Crystal, Space group, Case, measured, Method, Remark, Result
Nb₂O₅, P2₁/m, for T = 300 K, "Nb2O5 (amorphous): thermal conductivity 1 W/(m K) (film, 298 K, before heating, picosecond thermoreflectance)", r2SCAN+rVV10, -, lattice thermal conductivity 6.2 W m⁻¹ K⁻¹; lattice thermal conductivity κ_pure of isotopically pure material 6.2 W m⁻¹ K⁻¹; phonon thermal conductivity for a grain size of 100 nm 4.7 W m⁻¹ K⁻¹; lattice heat diffusivity 2.5 mm²/s; volumetric specific heat at constant volume 2.49 MJ/(m³ K); heat-capacity-weighted mean anharmonic linewidth relative to frequency (%) 2.1
K₅Se₃, I4/m, -, -, r2SCAN+rVV10, -, energy above the ground-state hull 0.0 meV/atom; cohesive energy 2.85 eV atom⁻¹; density 2.92 g/cm³
Mn₅Ge₂, Ibam, -, -, r²SCAN, -, density of states at the Fermi level 0.62 per eV per atom
YMgSn2, P4/mmm, -, -, r²SCAN, -, compression modulus 60 GPa
orthorhombic perovskite NdLuO₃, -, (100) slab, -, band alignment in G0W0 (on r2SCAN's bands), about 0.3 eV more on a face of like energy; 4f levels left out, surface ionisation potential of the most stable crystal face from one-shot GW 7.18 eV; surface G0W0 electron affinity 0.27 eV
PrPtSn, P-62m, (11-21) surface, -, RPBE, -, ΔE_H (RPBE) -0.44 eV; ΔE_CH₃* (RPBE) 0.74 eV; energy of adsorption of H minus that of CH₃ using the Hammer–Hansen–Nørskov revised PBE (RPBE) functional -1.17 eV
CaY₂Pd, P4/mmm, -, -, r²SCAN, -, interband ε_2 at 3 eV 3.3; interband ε_2 at 5 eV 6.4
Ag5BiSe4, Immm, -, -, r2SCAN shifted to the HSE06 gap with spin–orbit coupling, -, refractive index along the a axis at 589 nm 3.93; refractive index n_b at 589 nm 3.89; c-axis refractive index at 589 nm 3.41
Ag₃SnTe₃, P2₁/c, -, -, r²SCAN, -, density 6.17 g/cm³; energy above the convex hull of competing phases 82 meV/atom; cohesive energy 2.74 eV atom⁻¹
BaCr₄S₇, P2₁/c, -, -, r²SCAN, -, 5p orbital population per Ba atom (occupied states) 6.0; Ba 5p-band center vs. VBM (occupied states) -12.92 eV; 3d orbital population per Cr atom (occupied states) 4.7; Cr 3d-band center vs. VBM (occupied states) -2.21 eV; 3p orbital population per S atom (occupied states) 4.8; S 3p-band center vs. VBM (occupied states) -2.91 eV
Ag₂SiSe₃, P2₁/c, "Siᵢ defect, under the most favorable growth conditions for the defect", -, r2SCAN with HSE06 band edges, further charges may be stable, "formation energy (charge +3, Fermi level at VBM) 1.51 eV; formation energy (charge +2, Fermi level at VBM) 1.21 eV; formation energy (charge +1, Fermi level at VBM) 1.80 eV; formation energy (charge 0, Fermi level at VBM) 2.37 eV; formation energy (charge -1, Fermi level at VBM) 3.83 eV"
Tl₄Nb₂S₁₁, P1̄, -, -, LDA, -, a-axis lattice constant 7.380 Å; unit cell dimension b 8.617 Å; lattice parameter c 13.022 Å; lattice angle α 73.55 °; unit-cell angle β 88.63 °; lattice angle γ 86.68 °
AuSn₄, I4₁/a, -, -, SCAN+rVV10, -, density of states within about 0.2 eV of the Fermi energy 0.478 states/eV per atom
sulvanite Cu₃VS₄, -, Cuᵢ defect, -, r2SCAN with HSE06 band edges, -, no. of unpaired electrons for defect charge +1 0.00; no. of unpaired electrons for defect charge 0 1
AgCuCdSiTe₄, I4̄, -, -, HSE06 with spin–orbit coupling, -, relaxation-time-normalized electrical conductivity of the undoped crystal parallel to the a axis at 600 K 0.00028 ×10¹⁸ per Ω m s; relaxation-time-normalized electrical conductivity of the undoped crystal parallel to the a axis at 900 K 0.013 ×10¹⁸ per Ω m s; intrinsic σ/τ along c at 600 K 0.00026 ×10¹⁸ per Ω m s; intrinsic σ/τ along c at 900 K 0.012 ×10¹⁸ per Ω m s
Ba₂In₂O₅, Ima2, "N_{O} defect, 4b lattice site, (x, y, z) = (0.25, 0.63, 0.37), growth limit where this defect forms most easily", -, r2SCAN with HSE06 band edges, -, "formation energy (charge +2, Fermi level at VBM) 2.70 eV; formation energy (charge +1, Fermi level at VBM) 3.28 eV; formation energy (charge 0, Fermi level at VBM) 2.70 eV; formation energy (charge -1, Fermi level at VBM) 4.11 eV"
Zr4Ir7Ga6, Im-3m, -, -, r²SCAN, -, unscreened Drude plasma frequency ħω_p 2.16 eV; lowest plasmon excitation energy 15.56 eV; total solar absorptance of an opaque surface 47 %; daylight transmittance of a 10 nm film 14 %; mean imaginary dielectric constant ε₂ due to interband transitions at wavelengths of 800 to 2500 nm 22
TiCu₂Sn, I4/mmm, -, -, GGA-PBEsol, -, frequency of the lowest Γ-point optical mode (negative values denote imaginary frequencies) 106.8 cm^-1
Pt₃Ga₇, Im3̄m, electrons in the conduction band, -, HSE06 with spin–orbit coupling, -, "Seebeck coefficient (1e+18 cm⁻³ doping, 600 K) -1 μV/K; Seebeck coefficient (1e+19 cm⁻³ doping, 600 K) -1 μV/K; Seebeck coefficient (1e+20 cm⁻³ doping, 600 K) -1 μV/K; Seebeck coefficient (1e+21 cm⁻³ doping, 600 K) 2 μV/K"
Ti6CoNi, I4/mmm, -, -, r²SCAN, -, (ρλ)_max (worst transport axis) 25.0 ×10⁻¹⁶ Ω m²
CoNi₂Zn, P4/mmm, -, -, GGA-PBEsol, without LO-TO splitting, highest phonon wavenumber at q = 0 (without LO–TO splitting) 280 cm^-1
Mg₂SiO₄, P1, -, Mg2SiO4 (Fd-3m): highest zone-centre phonon 834 cm⁻¹ (Raman), "r2SCAN, harmonic", -, "r2SCAN frequency of the lowest optical mode at Γ (negative values denote imaginary frequencies) 71 cm^-1; highest zone-centre mode frequency from r²SCAN, neglecting LO–TO splitting 1229 cm^-1; lowest wavenumber of the cell-doubling phonons calculated with r2SCAN (negative if imaginary) 39 cm^-1; most negative vibrational frequency with the r2SCAN meta-GGA (0 if all frequencies are real) 0 cm^-1; maximum phonon frequency (r2SCAN) 1274 cm^-1; average phonon frequency (r2SCAN) 466 cm^-1"
K₈MnGa₄Al₃O₁₆(OH)₄, P1, -, -, r²SCAN, -, shear elastic modulus 20 GPa; modulus of elasticity 51 GPa
"a-Te-Sb-S (12 at.% Sb and 10 at.% S, balance Te)", -, -, -, r2SCAN+rVV10, a learned potential made the glass, density 5.584 g/cm³; modulus of elasticity 19.870 GPa; mean coordination number ⟨r⟩ 2.327; mean bond distance 2.801 Å; ΔE_form 0.059 eV atom⁻¹
YGeSb2, Cmcm, (010) surface, -, r²SCAN, -, work function 4.8 eV
BaGa2SiS6, P1, -, "BaGa2SiS6 (trigonal, R3): density 3.622 g/cm³ (calculated from lattice parameters, X-ray)", r²SCAN, -, energy above the ground-state hull 0.0 meV/atom; cohesive energy 4.24 eV atom⁻¹; density 3.55 g/cm³
Sr3Mg2Bi4, C2/m, -, -, r2SCAN+rVV10, -, Fermi-level density of states g(E_F) in the presence of SOC 0.65 per eV per atom
Ta4InAlC2, P-6m2, -, -, r²SCAN, -, small-sphere absorption in water over the 400–700 nm range 12 μm²/μm³; small-sphere absorption in water over the 700–1350 nm range 5.5 μm²/μm³
InVF6, Fm-3m, -, -, r2SCAN+U, -, In-site V_zz 0.177 ×10²¹ V/m²; η of the EFG at In 0.00; In quadrupolar coupling constant C_Q (absolute value) 3.30 MHz; highest pure quadrupole resonance frequency of indium 0.551 MHz; V-site V_zz 8.16 ×10²¹ V/m²; η of the EFG at V 0.00
AcAlO₃, Pm3̄m, -, -, r²SCAN, -, E_form -3.6 eV atom⁻¹
SrLaSi2, Cmcm, -, -, r²SCAN, "metallic, and in good metals electrons carry most of the heat", electron thermal conductivity k_e at room temperature (WF law) 16 W m⁻¹ K⁻¹; B/G ratio 1.26; longitudinal wave speed c_L 4.82 km s⁻¹; transverse sound velocity 3.00 km s⁻¹; mean sound speed 3.30 km s⁻¹; θ_Debye 326 K; glass limit of κ_lat 0.66 W m⁻¹ K⁻¹
SrIr₄B₄, P4₂/n, "(110) slab, outermost layer half a layer of Sr, subsurface B", -, r²SCAN, -, directionally averaged tensile surface stress 2.3 N/m